Computed values

compound; symmetry; system; theory; remark; result; experiment
trigonal Mn6CN2; P-31m; -; OFR2; -; "electronic density of states near the Fermi level (within about 0.4 eV) 0.636 states/eV per atom; spin polarization around the Fermi energy 10.29 %; highest spin magnetic moment among all atomic sites 2.325 Bohr magnetons"; -
CaMg6VO8; P4/mmm; at 300 K; r²SCAN+U; -; "intragrain lattice thermal conductivity along a for a grain size of 100 nm 11 W/(m·K); b-axis κ_ph within one 100 nm crystallite 11 W/(m·K); κ_L along c in a single 100 nm grain 8.6 W/(m·K)"; -
tetragonal Sc2TiRh5B2; P4/mbm; conduction electrons; r²SCAN with spin–orbit coupling; The undoped crystal's own electrons and holes change the coefficient by 10 μV/K or more up to 10²¹ per cm³ at 300 K, up to 10²¹ at 600 K and up to 10²¹ at 900 K, and the second set's often at heavier doping and lower temperature too. Those values hang on the overlap, and on giving electrons and holes the same relaxation time. r2SCAN can close a real gap; "Seebeck coefficient S at T = 600 K and doping concentration 1e+18 cm⁻³ -9 μV/K; Seebeck coefficient S at T = 600 K and doping concentration 1e+19 cm⁻³ -9 μV/K; Seebeck coefficient S at T = 600 K and doping concentration 1e+20 cm⁻³ -9 μV/K; Seebeck coefficient S at T = 600 K and doping concentration 1e+21 cm⁻³ -9 μV/K"; -
tetragonal YMg2GeN; P4/mmm; -; DFT (r2SCAN); -; "n(Y 4d) per atom summed over filled states 2.1; centre of gravity of the occupied Y 4d states with respect to the Fermi energy -3.38 eV; n(Ge 4s) per atom summed over filled states 1.5; centre of gravity of the occupied Ge 4s states with respect to the Fermi energy -8.79 eV; n(Ge 4p) per atom summed over filled states 3.8; centre of gravity of the occupied Ge 4p states with respect to the Fermi energy -2.44 eV"; -
Nb2Ru3Zn; Cmmm; -; DFT (r2SCAN); -; "plasma energy ħω_p 3.16 eV; square root of the mean-square Fermi velocity 5.00 ×10⁵ m/s; bulk resistivity × electron mean free path 25.6 ×10⁻¹⁶ Ω m²; lowest Drude plasma frequency 2.64 eV; maximum plasma energy ħω_p 3.72 eV; ρλ along the most favorable axis 18.6 ×10⁻¹⁶ Ω m²"; -
orthorhombic Ag4Cu (110); Pmmm; 4.5 Å thick film; hybrid DFT (HSE06); doubtful: it includes the strain energy of another functional's geometry; surface energy 0.8 J m⁻²; -
rhombohedral CaNi2Cu; R-3m; -; DFT (r2SCAN); -; "real part ε_1 of the complex permittivity for 633 nm light -6.7; ε″(633 nm) 18"; -
R-3c Ga2O3 (01-12) with a Pm-3m YMg (110) overlayer; -; -; r²SCAN+rVV10 with HSE06 band edges; this method failed a lab check: a barrier's change between two metals on one substrate; "n-type SBH 0.26 eV; p-type SBH 4.37 eV"; -
trigonal Ba3YbTa2O9; P-3m1; -; DFT (r2SCAN); -; "zz component of the Ta electric-field-gradient tensor in its principal axis system 3.53 ×10²¹ V/m²; η_Q(Ta) 0.00; magnitude of C_Q(Ta) 271 MHz; highest pure quadrupole resonance frequency of tantalum 58.0 MHz"; -
film of P4/mmm TiAl (110) on P-3m1 MgBe2N2 (10-11); -; -; r²SCAN+rVV10; -; "shortest nearest-neighbour distance across the interface 2.17 Å; interfacial dipole 1.76 eV"; -
Pbcn MgTe2O5 (010)/P-3m1 Pd3P2S8 (0001); -; -; r²SCAN+rVV10 with HSE06 band edges; -; "E_v(film) - E_v(substrate) 1.54 eV; E_c(film) - E_c(substrate) 2.28 eV"; -
AgTaS3; Cmcm; W on Ta's site, in the growth that favours it most; r²SCAN with HSE06 band edges; -; defect formation energy at mid-gap 1.40 eV; -
double perovskite La2MgIrO6; -; -; hybrid DFT (HSE06); -; largest magnitude of the magnetisation integrated over one Ir-centred atomic sphere 0.51 Bohr magnetons; ordered moment 0.6 μB (for Ir, new refinement of earlier neutron powder data)
tetragonal CaB2C2; I4/mcm; -; the study of doping limits (r²SCAN, against HSE06's band edges); -; "n-type Fermi-level pinning position below the conduction band edge -1.94 eV; p-type Fermi-level pinning energy above the valence-band maximum -0.24 eV"; -
1T-HfS2; P-3m1; at 1.5 GPa; HSE06+D3(BJ); -; calculated minimum direct band gap 2.699 eV; -
rhombohedral BaFeF6; R-3m; -; r²SCAN+U; -; "PDOS(E_F) of barium 5d orbitals per eV per atom of Ba 0.036; PDOS(E_F) of iron 3d orbitals per eV per atom of Fe 1.27; PDOS(E_F) of fluorine 2p orbitals per eV per atom of F 0.46"; -
orthorhombic Sc5Sn2Sb2; Cmce; -; DFT (r2SCAN); -; "resistivity–mean free path product along the worst axis 82.2 ×10⁻¹⁶ Ω m²; transport spin polarization 15 %"; -
rhombohedral Rb4ZnBi2; R-3m; -; r²SCAN+rVV10; -; "average net Bader charge per Rb atom 0.72 e; average net Bader charge per Zn atom -0.15 e; average net Bader charge per Bi atom -1.37 e"; -
monoclinic Mn2V4O9; C2/c; -; hybrid DFT (HSE06); -; calculated single-spin-channel band gap 5.16 eV; -
1T-Gd2CCl2; P-3m1; -; HSE06+D3(BJ); -; lowest zone-centre optic mode frequency (negative when imaginary) 88.80 cm-1; -
NbCo10B3; Fm-3m; -; DFT (r2SCAN); -; "plasma energy ħω_p 2.46 eV; square root of the mean-square Fermi velocity 2.77 ×10⁵ m/s; bulk resistivity × electron mean free path 24.9 ×10⁻¹⁶ Ω m²; transport spin polarization 23 %"; -
rhombohedral YCo12B6; R-3m; -; DFT (r2SCAN); -; "maximum atomic magnetic moment μ_max 1.35 Bohr magnetons; net magnetization 0.60 T; unsigned degree of spin polarisation at E_F 29 %; energy of the lowest non-ferromagnetic order relative to the ferromagnetic state 5 meV per magnetic atom"; ordered moment 0.44 μB (for Co, mean over Co sites), net moment 0.278 μB/atom
orthorhombic V6CrMn; Cmmm; under an applied pressure of 5 GPa; vdW-DF2; -; calculated E_g 0.0 eV; -
Fd-3m C (111) with a P4/mcc NbTe4 (100) overlayer; -; -; r²SCAN+rVV10 with HSE06 band edges; this method failed a lab check: a barrier's change between two metals on one substrate; "n-type SBH 3.58 eV; p-type SBH 1.72 eV"; -
Ti2NiB2; Cmmm; -; DFT (r2SCAN); -; "shear modulus μ 151 GPa; Young's modulus E 366 GPa; Poisson ratio (ν) 0.21; crystal density 5.59 g cm⁻³; bulk modulus 213 GPa; A^U 0.32"; -
orthorhombic GeSe2 (010); Fdd2; Se termination above Se and Ge, from the bulk band edges; hybrid DFT (HSE06); -; surface electron affinity (EA) 3.9 eV; -
monoclinic CuSe2O5 (100); C2/c; Se termination above 2 O; r²SCAN+rVV10; -; displacement of surface selenium atoms away from the middle of the slab -0.01 Å; -
tetragonal Hg2CdF6; P42/mnm; -; DFT (r2SCAN); -; "calculated lowest direct bandgap 1.55 eV; calculated band gap including spin-orbit coupling 1.40 eV"; -
trigonal Sc2CF2; P-3m1; -; rVV10; -; lowest zone-centre optic mode frequency (negative when imaginary) 178.6 cm-1; -
AuGaCl4; I-4; -; DFT (PBEsol); -; "crystal density 4.149 g cm⁻³; average nearest-neighbor distance ⟨d_NN⟩ 2.270 Å; unit-cell edge length a 5.640 Å; lattice constant c 10.28 Å; average distance from the Au site to its 4 nearest neighbors 2.540 Å"; -
Sr2Ag5Ga5; Pmmm; -; DFT (r2SCAN); -; "distance between the nearest silver and gallium atoms 2.72 Å; distance between the nearest strontium and silver atoms 3.16 Å"; -
Ca11(CN2)2N6; P42/mnm; at 300 K; DFT (r2SCAN); -; c-axis phonon thermal conductivity k_ph 3.4 W/(m·K); -